Calculated properties

compound; symmetry; system; experiment; functional; remark; calculated VBM–CBM gap [eV]
Ti2GaN; R-3m; +0.75% shear strain between [1-100] and [0001]; -; PBEsol; -; 0.00
jarosite-type KFe3(SeO4)2(OH)6; -; -; -; HSE06; -; 3.27
V3Ir5; Amm2; -; -; PBEsol; -; 0.00
LaSbAs2; Cm; -; -; HSE06; -; 0.00
C6H12O2; P-1; -; -; r2SCAN+D3(BJ); -; 5.80
Ca5Y3Te8; P4/mmm; -; -; r2SCAN+rVV10; -; 0.00
La2Ti3VO10; C222; -; -; HSE06; -; 0.00
Cu3O2(SO4); P21; -; -; r2SCAN+U; -; 1.19
AgZrGe2O7; C2; -; -; r²SCAN; -; 0.73
ScPtPdIn; F-43m; -3.6% biaxial strain in the (111) plane; -; mBEEF; -; 0.00
SrNiAuZn; R3m; -; -; OFR2; -; 0.00
Ba2YGaTe5; Cmc21; -; band gap = 1.08 eV (powder, diffuse reflectance); PBEsol; -; 0.34
LuBi(BO3)2; R-3; -; -; r²SCAN; -; 4.39
Zr3NiIr2Zn2Al; Amm2; -; -; r²SCAN; -; 0.00
galena (lead sulphide); Fm-3m; -; band gap = 0.41 eV (powder, diffuse reflectance); HSEsol; -; 0.60
lanthanum cobalt oxide(001) slab; Pnma; 10.8 Å film; bulk LaCoO3 (perovskite, R-3c): band gap = 0.5 eV (low-spin state, t2g to eg gap); HSE06; doubtful; 0.69
Co2AuZn3; Cmmm; -; -; r²SCAN; -; 0.00
La3AgSn; C2/m; -; -; r²SCAN; -; 0.00
RbPbLaCl6; P-31c; -; -; HSE06; -; 5.72
Co2PtAl4; Imm2; -; -; OFR2; -; 0.00
Cu3Mn2O8; P-1; -; -; r2SCAN+U; -; 0.97
BiSb3O2S4; Cm; -; -; evGW0@PBEsol; -; 1.27
TbMnO4; I41/amd; -; -; r2SCAN+U; 4f levels left out; 1.74
Cs2ZnO2; Ibam; -; -; HSEsol; -; 3.49